Computed values

We ran r²SCAN+rVV10 on Pt3Si(11-1) on a Cu(111) substrate, lattice match 2 and found that its work of separation is 3.40 J m⁻², its minimum interfacial distance is 2.37 Å and its contact potential difference Φ(Pt3Si) − Φ(Cu) is 0.539 eV.
We ran r2SCAN meta-GGA on ZnGa5Al2 (P-1, triclinic) and found that its spectral width of the hyperbolic regime is 0.00 eV and its average interband contribution to Im(ε) in the 800–2500 nm range is 99.
When BNbO4 (F-43m, cubic) (under biaxial strain of +1% in the (001) plane) is calculated with GGA-PBEsol (remark: without LO-TO splitting), the maximum zone-center phonon frequency (no LO-TO splitting) is 1107 1/cm.
When Mo3Mn3B8 (Pmm2, orthorhombic) is calculated with r2SCAN meta-GGA, the resistivity × MFP, worst axis is 78.8 ×10⁻¹⁶ Ω m².
We ran r²SCAN+rVV10 on amorphous GeAsTe (atomic ratio Ge:As:Te = 24:36:40) (remark: a learned potential made the glass) and found that its harmonic vibrational heat capacity per unit mass at 100 K is 0.191 J/(g K), its harmonic vibrational heat capacity per unit mass at 150 K is 0.223 J/(g K), its harmonic vibrational heat capacity per unit mass at 200 K is 0.238 J/(g K), its harmonic vibrational heat capacity per unit mass at 250 K is 0.246 J/(g K), its harmonic vibrational heat capacity per unit mass at 300 K is 0.250 J/(g K) and its harmonic vibrational heat capacity per unit mass at 400 K is 0.255 J/(g K).
When Hf3ScCo2 (Fmm2) is calculated with r2SCAN meta-GGA, the D_calc is 10.77 g/cm^3, the mean NN distance is 2.662 Å, the average distance from Sc to its 4 nearest neighbors is 2.715 Å and the average distance from Hf to its 4 nearest neighbors is 2.665 Å.
We ran r2SCAN meta-GGA on YCo4Ge6 (I-42m, tetragonal) and found that its average Bader volume per Y atom is 14.4 Å³, its average Bader volume per Co atom is 12.4 Å³ and its average Bader volume per Ge atom is 16.9 Å³.
When Pd4Sn (Cmmm, orthorhombic) is calculated with PET-OMat-S (machine-learned potential), the enthalpy of formation is -0.29 eV atom⁻¹.
When the point defect Zr(Pt)^0 (next to 6 Te) in ZrPt2S2Te4 (P3m1, trigonal) (simulation box of 36 atoms) is calculated with rev-vdW-DF2, the near-Fermi-level density of states (DOS, window half-width ≈ 0.4 eV) is 0.383 states/eV per atom.
When BaSr2As6 (Cmmm) is calculated with r²SCAN+rVV10, the ωp is 3.96 eV, the vF,rms is 7.29 ×10⁵ m/s, the ρ0 × λ is 24.2 ×10⁻¹⁶ Ω m², the minimum plasma energy ħω_p is 2.88 eV, the ħω_p (max) is 5.36 eV and the resistivity–mean free path product along the best axis is 14.5 ×10⁻¹⁶ Ω m².
We ran DFT-LDA on H2Br3 (Fdd2, orthorhombic) (remark: doubtful) and found that its enthalpy of formation is -0.24 eV atom⁻¹.
We ran r2SCAN meta-GGA on Sr2Pt3 (Immm, orthorhombic) and found that its C11 is 197 GPa, its C12 is 88.0 GPa, its C13 is 39.7 GPa, its C22 is 192 GPa, its C23 is 50.7 GPa and its C33 is 127 GPa.
When Li11RhGa4 (P-43m, cubic) is calculated with r2SCAN meta-GGA, the average volume per atom is 15.3 Å3/atom.
When Cd2Mn(PO4)2 (P-1) is calculated with r²SCAN+U, the average electron effective mass is 0.44 m0.
We ran r²SCAN with hybrid band edges on the interface between Ta0.8Al0.2O2.3 and GaN (remark: a learned potential made the glass) and found that its hole barrier from GaN into Ta0.8Al0.2O2.3 is 1.074 eV.
We ran r2SCAN meta-GGA on Ba3Ge2B6O16 (P-1) and found that its mean force-constant self-term for Ba is 99 N/m, its mean force-constant self-term for Ge is 623 N/m, its mean force-constant self-term for B is 524 N/m and its mean force-constant self-term for O is 350 N/m.
When O on As's site in BeSiAsP (Cc) is calculated with r²SCAN with HSE06 band edges, the number of unpaired electrons (q = +1) is 0.00, the number of unpaired electrons (q = 0) is 1 and the number of unpaired electrons (q = -1) is 0.00.
We ran r2SCAN meta-GGA on Sc3Ti (Imm2) and found that its C44 is 34.7 GPa, its C55 is 26.2 GPa and its C66 is 36.2 GPa.
When YbAuGaAl2 (I4mm) is calculated with r2SCAN meta-GGA, the volume-normalized absorption cross section of a small nanosphere in water (400–700 nm) is 12 μm²/μm³ and the volume-normalized absorption cross section of a small nanosphere in water (700–1350 nm) is 6.4 μm²/μm³.
We ran vdW-DF-cx on monoclinic ZrO2 (P21/c, monoclinic) and found that its bulk modulus is 160 GPa. Experiment gives it a bulk modulus of 187 GPa (single crystal, average of single-crystal elastic constants from Brillouin scattering).
We ran diffusion Monte Carlo on cohesion (with LDA's fixed nodes, against r²SCAN) on C6H12PN3 (R3m) and found that its DMC correction to the cohesive energy is 0.04 eV atom⁻¹.
We ran GGA-PBEsol on Au4Ag3CdIn (P1, triclinic) and found that its near-Fermi-level density of states (DOS, window half-width ≈ 0.4 eV) is 0.281 states/eV per atom.
We ran r²SCAN+rVV10 on Sc2AlSi2 (P4/mbm, tetragonal) (remark: doubtful) and found that its near-Fermi-level density of states (DOS, window half-width ≈ 0.2 eV) is 0.298 states/eV per atom.
When BaCa2Zr2O7 (Imm2, orthorhombic) is calculated with r2SCAN meta-GGA, the energy above the hull (EAH) is 105 meV atom⁻¹, the crystal binding energy relative to isolated atoms is 6.55 eV atom⁻¹ and the D_calc is 4.85 g/cm^3.